Calculated properties

| Compound | Symmetry | Case | Method | Remark | Result | measured |
|---|---|---|---|---|---|---|
| In₂Zn₁₅Ca₂ | R3̄m, rhombohedral | - | r2SCAN | - | mean Bader effective charge Q_B of Ca 1.35 e; mean Bader effective charge Q_B of Zn -0.17 e; mean Bader effective charge Q_B of In -0.11 e | - |
| NaGeO(AsO4) | C2/c | - | r2SCAN | - | largest phonon frequency in the Brillouin zone 937 cm⁻¹; mean phonon frequency 404 cm⁻¹; first-moment Debye temperature 774 K; width of the largest phonon bandgap 122 cm⁻¹; zero-point energy correction 75.1 meV per atom; gravimetric heat capacity at constant volume (298 K) 0.577 J g⁻¹ K⁻¹ | - |
| AgLa₅S₈ | I4̄, tetragonal | - | r2SCAN | - | largest phonon frequency in the Brillouin zone 300 cm⁻¹; highest LO phonon frequency at Γ 300 cm⁻¹ | - |
| Rb₂PtS₂(011) (Immm)/MoS₂(0001) (P6₃/mmc) stack | - | - | r2SCAN+rVV10 with HSE06 band edges | - | VBO (film relative to the substrate) 0.542 eV; CBO (film relative to the substrate) 1.51 eV | - |
| F-43m BN(110) on P42/nmc HfO2(100) | - | - | r2SCAN+rVV10 with HSE06 band edges | - | VBO (film relative to the substrate) 1.76 eV; CBO (film relative to the substrate) 1.25 eV | - |
| ZnSn₂O₃ | Pmmn, orthorhombic | isolated sheet, 1L | rVV10 | - | surface electron affinity χ 2.73 eV | - |
| Ba2MgBi2 | Ibam | - | HSE06 + SOC | - | intrinsic Seebeck coefficient at 300 K 75 μV K⁻¹; intrinsic Seebeck coefficient at 600 K 22 μV K⁻¹; intrinsic Seebeck coefficient at 900 K 4 μV K⁻¹ | - |
| GaPdNiBa | R3m, rhombohedral | - | r2SCAN | - | interband ε_2 at 3 eV 6.4; interband ε_2 at 5 eV 4.4 | - |
| VCo2Zn | P4/mmm | - | r2SCAN | - | optical dielectric constant (real part, 633 nm) 11; imaginary part of the relative permittivity at 633 nm 30 | - |
| ZrAs2O7 | C2/c | holes | r2SCAN + SOC | - | Seebeck coefficient at 600 K and a carrier concentration of 1e+18 cm⁻³ 772 μV K⁻¹; Seebeck coefficient at 600 K and a carrier concentration of 1e+19 cm⁻³ 574 μV K⁻¹; Seebeck coefficient at 600 K and a carrier concentration of 1e+20 cm⁻³ 376 μV K⁻¹; Seebeck coefficient at 600 K and a carrier concentration of 1e+21 cm⁻³ 184 μV K⁻¹ | - |
| Hf₇Sc | Immm, orthorhombic | - | r2SCAN | - | 3d-projected local density of states at the Fermi level per eV per scandium atom 0.44; 5d-projected local density of states at the Fermi level per eV per hafnium atom 0.35 | - |
| Ir2In2B | Immm | at 1.5 GPa | r2SCAN | - | d_max from Ir to its first coordination shell 2.118 Å; relative volume change -0.910 % | - |
| (010)-oriented Al₂Th₂C₃ surface | Pnnm, orthorhombic | 11.5 Å slab | r2SCAN | - | average nearest-neighbor distance 2.147 Å; slab thickness between the outermost nuclei 9.318 Å; minimum interatomic distance 1.937 Å | - |
| PtMnAsO₆ | C2/c, monoclinic | - | r2SCAN+U | - | density of states at the Fermi level 0.043 per eV per atom | - |
| LaMn2O5 | Pbam | at 600 K | r2SCAN+U | - | median free path ℓ of the phonons that carry heat 40 nm; median group velocity of heat-carrying phonons 3.3 km/s; median lifetime of heat-carrying phonons 9.2 ps | - |
| HgSrO₂ | R3̄m, rhombohedral | absolute temperature 600 K | r2SCAN | - | median free path ℓ of the phonons that carry heat 30 nm; median group velocity of heat-carrying phonons 2.1 km/s; median lifetime of heat-carrying phonons 15 ps | - |
| MoSi₂N₄/HfNI bilayer | - | - | r2SCAN+rVV10 | - | binding energy per unit area 18.03 meV/Å²; interlayer distance 3.518 Å; dipole-induced potential step at the interface -0.073 eV | - |
| PtPd₅Ni₆ | Immm, orthorhombic | - | r2SCAN + SOC | - | spin magnetization 0.56 T | - |
| NdZr3F15 | R3m | - | r2SCAN | - | volume 14.2 Å³/atom | - |
| Hf₂SrF₁₀ | C2/c, monoclinic | - | r2SCAN | - | Pugh ratio (K/G) 2.09; longitudinal speed of sound 3.59 km/s; S-wave velocity V_S 1.94 km/s; average sound velocity 2.16 km/s; characteristic Debye temperature Θ 264 K; minimal lattice thermal conductivity (k_min) 0.70 W/(m K) | - |
| (213̄0)-oriented wurtzite indium antimonide surface | P6₃mc, hexagonal | outermost layer InSb, subsurface InSb, from the bulk band edges | HSE06 | - | surface electron affinity χ 4.36 eV | InSb (F-43m): surface electron affinity 4.69 eV |
| ZrRb₂Cl₂I₄ | C2/m, monoclinic | +0.5% (001) biaxial strain | r2SCAN | - | lowest q = 0 optical phonon frequency ν_opt (minus sign if imaginary) 10.03 cm⁻¹ | - |
| AgRhWV | Pmmm, orthorhombic | - | HSE06 | - | lowest q = 0 optical phonon frequency ν_opt (minus sign if imaginary) 80.41 cm⁻¹ | - |
| PtLaGeO | P4/nmm, tetragonal | - | r2SCAN | metallic, and in good metals electrons carry most of the heat | Pugh ratio (K/G) 2.76; longitudinal speed of sound 3.78 km/s; S-wave velocity V_S 1.87 km/s; average sound velocity 2.10 km/s; characteristic Debye temperature Θ 234 K; minimal lattice thermal conductivity (k_min) 0.59 W/(m K) | - |
| NbCoF₆ | I4/mmm, tetragonal | - | r2SCAN+U | the magnetic order is undecided | total magnetic moment per atom 0.38 μB per atom | - |
| Mg₂P₂Se₆ | R3̄, rhombohedral | - | r2SCAN + SOC | - | valence-band spin splitting Δ_v 0.00 meV; linear spin-splitting coefficient for holes 0.00 eV Å; conduction band spin-splitting energy 0.00 meV; conduction-band spin-splitting coefficient α 0.00 eV Å | - |
| VTl₃Se₄ | I4̄3m, cubic | F at the Se position (F_Se) | r2SCAN+rVV10 with HSE06 band edges | - | ZPL energy for hole capture by the 0 charge state 1.47 eV; Franck–Condon relaxation energy on hole trapping by the 0 charge state 0.36 eV; mean phonon energy ħω for hole capture at q = 0 25 meV; classical energy barrier for hole capture by multiphonon emission at charge 0 0.84 eV; photoluminescence peak energy for radiative recombination of a valence-band hole with the defect in charge state 0 1.11 eV; emission bandwidth at 300 K for hole capture by a center of charge 0 0.33 eV | - |
| K₂PdS₂O₈ | P1̄, triclinic | - | r2SCAN | - | magnitude of e²qQ/h at the S site 5.13 MHz; frequency of the uppermost S NQR line 2.77 MHz | - |
| BiHo₃K₄Te₈ | R3̄m, rhombohedral | - | r2SCAN+rVV10 | 4f levels left out | E_above_hull 3 meV per atom; ρ 5.58 g/cm^3; heat of formation with spin-orbit effects included -1.389 eV/atom | - |
| BiAu₂CuSe₄ | I4̄2m, tetragonal | - | PBEsol | - | heat of formation -0.02 eV/atom | - |
| MnAs | F-43m | - | r2SCAN | - | volume 23.4 Å³/atom | MnAs (Pnma): volume 16.73 Å³/atom (diffraction) |
| NiTh3N2 | Cmcm | - | r2SCAN | - | modulus of elasticity in shear 63 GPa; Young modulus 165 GPa | - |